First-principles data

Calculations on SrFe3(PO4)3 in Imma with r2SCAN+U yield a V/N of 12.2 Å³ per atom. When SrFe3(PO4)3 (Imma) is measured, the volume is 12.06 Å³/atom (diffraction).
Calculations on CsKHfMoN4 in P213 with r2SCAN yield a crystallographic density D$_{x}$ of 5.18 g/cc, an energy relative to the most stable decomposition products of 25 meV atom⁻¹ and a cohesive energy of 5.03 eV/atom.
With HSE06, we obtain for the S$_{\mathrm{O}}$ defect in tetragonal zirconia (remark: further charges may be stable) a charge-state transition level (2+/0) referenced to the VBM of 2.62 eV and a charge-state transition level (2+/0) under the CBM of 3.09 eV.
With r2SCAN shifted to the HSE06 gap, we obtain for Na2LaReN4 in Pmn21 a long-wavelength refractive index of 2.27, an ε$_{∞}$ of 5.13, an optical constant n at 589 nm of 2.39, an optical birefringence (λ → ∞) of 0.180, an optical birefringence at 589 nm of 0.228 and an Abbe value of 13.
Calculations on Cu1 In1 Mg2 S4 in I-42m with r2SCAN+rVV10 yield a formation energy per atom of -1.12 eV/atom.
With r2SCAN, we obtain for lithium antimonide in Fm-3m a pressure coefficient of the band gap dE_g/dP of 13.7 meV/GPa, a theoretical volumetric deformation potential of the energy gap of -0.46 eV, a theoretical a$_{V}$ (lowest direct gap) of -6.63 eV and a bulk modulus of 33.6 GPa.
With r2SCAN+rVV10, we obtain for As1 Ge1 In1 S1 in R3m a crystallographic density D$_{x}$ of 4.83 g/cc, an energy relative to the most stable decomposition products of 49 meV atom⁻¹ and a cohesive energy of 3.56 eV/atom.
Calculations on Ag1 N1 O5 Te1 in Pbcn with HSE06 yield a theoretical bandgap of 3.61 eV.